First-principles data

| Formula | Symmetry | System | Method | Result | measured |
|---|---|---|---|---|---|
| Hg4SeS | R-3m, No. 166 | - | r²SCAN | calculated band gap 0.00 eV | - |
| Sr2ZnAsP | Cmc2_1, No. 36 | (130) slab, Sr-terminated, with Zn beneath, from the bulk band edges | HSE06 | surface ionization energy 3.09 eV | - |
| Y5PSe4 | I4/mmm, No. 139 | - | r²SCAN | mean Bader basin volume (Y) 16.0 Å³; mean Bader basin volume (P) 31.5 Å³; mean Bader basin volume (Se) 31.5 Å³ | - |
| GdTi2O5 | Pbam, No. 55 | (100) slab, terminated by 2 O, with Gd beneath | r²SCAN+U | moment within spheres of topmost atoms (Gd) 6.79 μB; moment within spheres of topmost atoms (Ti) 0.47 μB | - |
| double perovskite Ba2ScNbO6 | - | T/K = 600 | r²SCAN | frequency below which heat is carried (50%) 83 cm-1; frequency below which heat is carried (90%) 294 cm-1 | - |
| Ba2Pt4SnSb3 | P-4m2 | - | r²SCAN | colour CIELAB (L*) 76; colour CIELAB (a*) 1; colour CIELAB (b*) 13; colour CIELAB (C*) 14 | - |
| BaCaLaBiO6 | P4_2/nnm, No. 134 | - | r²SCAN | mean Bader charge (Ba) 1.59 e; mean Bader charge (Ca) 1.57 e; mean Bader charge (La) 2.18 e; mean Bader charge (Bi) 2.58 e; mean Bader charge (O) -1.32 e | - |
| SrMgNi2In4 | Amm2, No. 38 | - | r²SCAN | mean Bader charge (Sr) 1.28 e; mean Bader charge (Mg) 1.49 e; mean Bader charge (Ni) -0.87 e; mean Bader charge (In) -0.26 e | - |
| Ba3Sr3As4P2 | P-62m, No. 189 | - | r²SCAN and r²SCAN+rVV10 | electronic permittivity 7.12; ionic permittivity 5.00; refractive index 2.67; birefringence 0.490; reflectance below the gap 0.207; electronic polarisability 62.1 Å³ per formula unit | - |
| SiSeS | Ima2, No. 46 | (010) slab, Se-terminated, with S beneath, from the bulk band edges | r²SCAN+rVV10 | surface electron affinity 3.60 eV | - |
| Nb3ZnIn2 | P4/mmm, No. 123 | - | PBEsol | elastic constant C44 94.87 GPa; Poisson's ratio (Hill average) 0.324; longitudinal speed of sound in a polycrystal 5.062 km/s; transverse speed of sound in a polycrystal 2.584 km/s; elastic Debye temperature 330.4 K | - |
| RbTlF2 | Pmc2_1, No. 26 | - | r²SCAN | electron effective mass 0.47 m_e | - |
| Mg6PdGa2 | P-62m, No. 189 | - | r²SCAN | width of hyperbolic range 0.00 eV; mean interband ε2 from 800 to 2500 nm 60 | - |
| WCoB3 | Cmcm, No. 63 | - | r²SCAN | shear modulus 183 GPa; Young's modulus 465 GPa | - |
| Ba2PtSi | P21/m | - | r²SCAN | states at Fermi level with spin-orbit coupling 0.45 per eV per atom | - |
| LaScAgZn | F-43m | - | r²SCAN | reflectance (450 nm) 43 %; reflectance (550 nm) 38 %; reflectance (633 nm) 51 %; reflectance (650 nm) 55 % | - |
| Eu(BH4)2 | Pbcn, No. 60 | - | r²SCAN | other spins edge below the valence band top 4.27 eV; other spins edge above the conduction band bottom 0.57 eV | - |
| AgPuO3 | Pnma, No. 62 | - | r²SCAN | energy above hull 75 meV/atom; cohesive energy 5.06 eV/atom; density 9.50 g/cm³; formation energy with spin-orbit coupling -2.202 eV/atom | - |
| Ti8NiRh3 | P4/mmm | - | r²SCAN | mean Bader charge (Ni) -1.44 e; mean Bader charge (Rh) -1.60 e | - |
| Cr5Si3 | I4/mcm, No. 140 | - | RPBE | formation energy -0.27 eV/atom | formation enthalpy -64 kcal/mol, or -0.347 eV/atom (298 K) |
| full-Heusler Co2MnSi | - | - | r²SCAN | zero point swelling 0.54 % of volume; volume at 300 K 10.99 Å³/atom; density at 300 K 7.59 g/cm³; static bulk modulus 236 GPa; bulk modulus at 0 K 231 GPa; bulk modulus at 300 K 227 GPa | volume 11.09 Å³/atom (diffraction) |
| Cs3PS3 | R3m, No. 160 | - | PBEsol | volume 32.7 Å³/atom | - |
| Fe2IrCu | P4/mmm | - | r²SCAN | volume 12.9 Å³/atom | - |
| Y6Zn23 | Fm-3m | - | r²SCAN | mean phonon frequency (Y) 136 cm-1; mean phonon frequency (Zn) 138 cm-1 | - |